First-principles data

hybrid DFT (HSE06) predicts that silver tetrabromoaluminate in I-4, tetragonal has a theoretical least direct gap of 4.61 eV.
DFT (r2SCAN) gives ZnBe2S3 in Fdd2, orthorhombic a strongest infrared line of 518 cm-1, a strongest infrared line's intensity of 451 km/mol, a total infrared intensity of 3010 km/mol and a highest polar longitudinal frequency of 622 cm-1.
PET-OMat-S (machine-learned potential) predicts that ZrRu6Si5 in Cmmm has a bulk modulus of 232 GPa.
DFT (r2SCAN) predicts that NbMo14Al in Cmmm, orthorhombic has a quadrupole coupling size (Al) of 1.72 MHz and a highest NQR line (Al) of 0.515 MHz.
SCAN+rVV10 predicts that HfZr3STe7 in P3m1, trigonal has a density of states within about 0.4 eV of the Fermi level of 0.269 states/eV per atom.
r2SCAN+rVV10 predicts that ZnInBi in F-43m, cubic has an elastic constant (C11) of 80.3 GPa, an elastic constant (C12) of 36.5 GPa and an elastic constant (C44) of 6.1 GPa.
PET-MAD-S 1.6 (machine-learned potential) predicts that Ba2Ag8ZnHg in P-6m2, hexagonal has a lowest optical phonon at the zone centre (negative if imaginary) of 44.47 cm⁻¹.
r2SCAN+rVV10 gives Ga4AlN5 in P-4m2 a formation energy of -0.9 eV/atom.
DFT (r2SCAN) gives Pd2Ga in Pnma, orthorhombic (remark: metallic, and in good metals electrons carry most of the heat) an electronic thermal conductivity by Wiedemann Franz at 300 K of 43 W/(m K), a bulk over shear modulus of 3.47, a longitudinal sound speed of 4.63 km/s, a transverse sound speed of 2.11 km/s, a mean sound speed of 2.38 km/s, a Debye temperature of 290 K and a minimum lattice thermal conductivity of 0.83 W/(m K).
DFT-LDA predicts that C4H4O2 in P-1 (at 2 GPa) (remark: doubtful) has an electron effective mass of 2.73 m_e.
hybrid DFT (HSE06) gives La2MoO6 in P-3c1 a theoretical least direct gap of 3.61 eV and a theoretical band gap with spin-orbit coupling of 3.46 eV. As measured, La2MoO6 (I-42m) has a band gap of 3.65 eV (powder, absorption edge from reflection spectrum).
DFT (r2SCAN) gives Y6Ge2PS3 in C2/m a formation energy of -1.9 eV/atom.
HSE06 with spin–orbit coupling predicts that holes in Cu2SiSe3 in Cc, monoclinic has a highest power factor over relaxation time (300 K) of 12 ×10¹⁰ W/(m K² s), a highest power factor over relaxation time (600 K) of 33 ×10¹⁰ W/(m K² s) and a highest power factor over relaxation time (900 K) of 51 ×10¹⁰ W/(m K² s).
PBEsol+DMFT predicts that Fe4PtPdNi2 in Cmmm, orthorhombic (at 10 GPa) has a largest lasting moment of a d shell in the paramagnet of 2.216 μB and a largest instantaneous moment of a d shell of 2.581 μB.
DFT (r2SCAN) predicts that BaAg5Ga2 in Immm, orthorhombic (remark: metallic, and in good metals electrons carry most of the heat) has a bulk over shear modulus of 3.34, a longitudinal sound speed of 3.35 km/s, a transverse sound speed of 1.55 km/s, a mean sound speed of 1.75 km/s, a Debye temperature of 187 K and a minimum lattice thermal conductivity of 0.47 W/(m K).
r2SCAN+rVV10 gives K2PuO2Cl4 in C2/m, monoclinic an electron density of states mass of 11 m_e, an effective density of conduction states at 300 K of 9.4e+20 per cm³, a distance to the next conduction band of its spin of 0.15 eV, a distance to the conduction bottom of the other spin of 0.30 eV, a hole mass of 2.4 m_e and a hole density of states mass of 1.6 m_e.
DFT (r2SCAN) gives magnesium germanium phosphide in I-42d, tetragonal a lattice thermal conductivity in its best direction at 300 K by the Boltzmann equation in r2SCAN of 25.82 W/(m K).
r2SCAN+rVV10 predicts that F-43m ScPdSb(110) on I-42d ZnSnSb2(110) has a work of separation of 1.84 J/m², a shortest distance across of 2.68 Å and an interface dipole of -0.18 eV.
DFT (r2SCAN) gives InPuO4(OH)2 in P-1, triclinic an electron density of states mass of 6.0 m_e, an effective density of conduction states at 300 K of 3.7e+20 per cm³, a distance to the next conduction band of its spin of 0.04 eV, a hole mass of 2.9 m_e, a hole density of states mass of 3.2 m_e and an effective density of valence states at 300 K of 1.4e+20 per cm³.
DFT (r2SCAN) gives MgCd2Zn2Te5 in R3m, rhombohedral an electron effective mass of 0.12 m_e.
r2SCAN+rVV10 gives CrAsTe4 in P2/m, monoclinic a magnetic moment of 0.0 μB/atom.
RPBE gives rock-salt RbCl in Fm-3m a TO phonon at Γ of 83.6 cm⁻¹. As measured, it has a zone-centre TO phonon of 119 cm⁻¹ (far-infrared spectroscopy).
r2SCAN+D3(BJ) predicts that SiGe5P6 in Cm, monoclinic has a density of states within about 0.4 eV of the Fermi level of 0.037 states/eV per atom.
r2SCAN+rVV10 with HSE06 band edges gives Zn on Tb's site in CsTbZnSe3 in Cmcm an emission width at 300 K (electron capture at charge 0) of 0.50 eV.